compound, symmetry, system, functional, remark, formation energy [eV per atom], experimental value
BiPd3O6, Cmmm, -, r²SCAN, -, -0.7, -
Bi5Se5S2, C2/m, -, r2SCAN+rVV10, -, -0.4, -
Y2Zr3Zn2, R3m, -, PBEsol, -, -0.2, -
Ga3AlBP5, R3m, -, r2SCAN+SOC, doubtful: it includes the strain energy of another functional's geometry, -0.4, -
C4S6, P21/c, -, r2SCAN+rVV10, -, 0.3, -
Sr3Hg2H4, I4/mmm, -, r²SCAN, -, -0.6, -
Co2Pd2O7, Fd-3m, -, r2SCAN+U, -, -0.7, -
skutterudite IrP3, Im-3, -, r²SCAN, -, -0.7, -
Ba3Ti2SnO9, P-3m1, -, BLYP, doubtful: it includes the strain energy of another functional's geometry, -3.0, -
Co3Al2Si, P4/mmm, FM ordering, LDA, doubtful: it includes the strain energy of another functional's geometry, -0.7, -
IrGe, Pnma, -, HSE06, -, -0.4, formation enthalpy -0.3431 eV/atom (direct synthesis calorimetry)
BaGa2MoS6, P2_1, -, r²SCAN, -, -1.2, -
Re2OF8, C2/m, -, r2SCAN+rVV10, -, -2.2, -
NiPbO3, R-3, -, r2SCAN+rVV10, -, -1.1, -
Al2Ga2PAs2Sb, P1, -, SevenNet-0+D3(BJ) (machine-learned potential), -, -0.3, -
spinel CuRh2S4, -, -, MS2, -, -0.5, -
CrFe2Rh5, Pbam, -, r²SCAN, -, -0.1, -
titanium dioxide(B), -, -, BEEF-vdW, -, -3.1, TiO2 (phase not stated): formation enthalpy -939.7 kJ/mol (298.15 K)
Cs2PuO2(OH)2, P-1, -, r²SCAN, -, -2.0, -
KGaSe2, I4/mcm, -, r²SCAN, -, -1.1, -
zinc-blende boron arsenide, -, -, r²SCAN, -, -0.1, -
CaMo2O5, P2_1/m, -, r²SCAN, -, -2.2, -
Ba3CeFe2O8, P-3m1, -, r2SCAN+U, -, -2.7, -
SrBi2HfO6, R3, -, r2SCAN+D3(BJ), -, -2.4, -